Crystal, Space group, Case, Functional, Remark, Result, experimental value
Pb₃CdS₂Se₂, R3m, -, r2SCAN+SOC, -, average volume per atom 26.3 Å³/atom, -
Cu₅Ga, R32, -, DFT (r2SCAN), -, volume-normalised absorption cross-section of a small spherical particle in water over 400–700 nm 23 μm²/μm³; volume-normalised absorption cross-section of a small spherical particle in water over 700–1350 nm 2.2 μm²/μm³, -
CuPdO₂, Pmna, -, hybrid DFT (HSE06), -, maximum absolute local magnetic moment on Cu (atomic-sphere integration) 0.72 μB, -
Sc5Te2, Cmcm, -, DFT (r2SCAN), -, single-crystal elastic constant C44 32.4 GPa; single-crystal elastic constant C55 66.3 GPa; single-crystal elastic constant C66 32.0 GPa, -
Ca₂Cu, Pnma, -, r2SCAN+rVV10, -, G 12.4 GPa; Young modulus 32.1 GPa; Poisson coefficient 0.29; density 2.64 g/cm^3; inverse volume compressibility 25.4 GPa; universal anisotropy index A^U 0.30, -
ScInN, Pmmn, -, DFT (r2SCAN), -, ΔHf -1.44 eV per atom, -
SrPtZn(101̄0), P6̄2m, d_slab = 12.5 Å, TASK, -, electron work function 1.35 eV, -
GaN covered by Si₀.₇Ga₀.₃O₁.₁₃N₀.₄₈, -, -, r2SCAN with hybrid band edges, a learned potential made the glass, "valence band offset (VBO, barrier for holes) 0.501 eV", -
Cs2Cd2Po2S, C2/m, -, r2SCAN+rVV10, -, shortest Cd–S distance 2.49 angstrom; shortest Cd–Po distance 2.95 angstrom; shortest Cs–S distance 3.41 angstrom, -
ZnGaAlS₄, I4̄, -, DFT (r2SCAN), -, rms vibrational amplitude of zinc in the c direction at 298 K 0.107 angstrom; square root of the mean-square displacement (MSD) of Zn along an axis normal to c at 298 K 0.101 angstrom; rms vibrational amplitude of gallium in the c direction at 298 K 0.085 angstrom; square root of the mean-square displacement (MSD) of Ga along an axis normal to c at 298 K 0.097 angstrom; rms vibrational amplitude of aluminum in the c direction at 298 K 0.091 angstrom; square root of the mean-square displacement (MSD) of Al along an axis normal to c at 298 K 0.088 angstrom, -
HfAuCuIn, F4̄3m, -, DFT (LDA), -, density of electronic states g(E) within roughly 0.2 eV on either side of the Fermi level 0.329 states/eV per atom, -
Cu₂ZnGeTe₃.₉₁₇S₀.₀₈₃, I4̄, random solid solution, hybrid DFT (HSE06), -, theoretical Eg^SOC 0.49 eV; theoretical Eg^dir 0.76 eV; theoretical band gap bowing parameter 0.87 eV; band gap bowing with SOC -3.22 eV, -
ordered Cs₀.₅K₀.₅MnBr₃, C2/c, -, r2SCAN+U+rVV10, -, Cs-site Vzz 4.19 ×10²¹ V/m²; asymmetry parameter of the electric field gradient at Cs 0.08; Cs NQCC (absolute value) 0.347 MHz; frequency of the uppermost Cs NQR line 0.074 MHz; K-site Vzz -0.78 ×10²¹ V/m²; asymmetry parameter of the electric field gradient at K 0.49, -
Cs₂CdCrBr₆, I4/mmm, -, r2SCAN+U+rVV10, -, average volume per atom 32.1 Å³/atom, -
Be2SiO4, Pnma, -, hybrid DFT (HSE06), -, theoretical Eg^dir 8.11 eV, "Be2SiO4 (R-3): band gap 8.5 eV (single crystal, 300 K, estimate from VUV reflection and luminescence excitation spectra)"
Nb₃B₂(110) [P4/mbm] covered by Ag(111) [Fm3̄m], -, -, r2SCAN+rVV10, -, interface separation energy 2.87 J m⁻²; minimum atom–atom distance between film and substrate 2.68 angstrom; ΔΦ (film relative to the substrate) -0.302 eV, -
Ti₅Co₃, P6₃/mcm, -, DFT (r2SCAN), -, smallest titanium–titanium separation d_min 2.48 angstrom; shortest Ti–Co distance 2.52 angstrom, -
Cs3La2PuTe6, C2/m, -, hybrid DFT (HSE06), -, theoretical E_gap 1.92 eV, -
HfTa₃CN₃, Pm3̄m, -, HSEsol, -, density of electronic states g(E) within roughly 0.2 eV on either side of the Fermi level 0.320 states/eV per atom, -
La₁₃Ga₂(2̄11), P1̄, -, DFT (r2SCAN), -, electron work function 2.99 eV, -
Sc2NiGe2, P4/mbm, -, DFT (r2SCAN), -, unscreened Drude plasma frequency ħω_p 2.36 eV; smallest eigenvalue of the unscreened plasma frequency tensor 2.21 eV; first (lowest) plasmon energy 16.36 eV; solar-weighted absorptance of an optically thick sample 49 %; luminous transmittance of a 10 nm thick film 21 %; width of the hyperbolic frequency range 0.00 eV, -
Ag₂AsS₂, C2/m, -, DFT (r2SCAN), -, vibrational Helmholtz energy A_vib at 50 K 27 meV per atom; vibrational Helmholtz energy A_vib at 100 K 20 meV per atom; vibrational Helmholtz energy A_vib at 200 K -6 meV per atom; vibrational Helmholtz energy A_vib at 298 K -43 meV per atom; vibrational Helmholtz energy A_vib at 600 K -200 meV per atom; vibrational Helmholtz energy A_vib at 1000 K -466 meV per atom, -
Sr₇Ga₁₆PoTe₁₆Se₁₆, P2, -, HSEsol, -, ΔHf -0.94 eV per atom, -
Zr₄Al, I4/m, -, SevenNet-0 (machine-learned potential), -, C44 11.15 GPa; ν_VRH 0.447; polycrystalline longitudinal sound velocity 4.334 km s⁻¹; transverse wave speed cT in a polycrystalline solid 1.345 km s⁻¹; θD from the mean sound velocity 163.3 K, -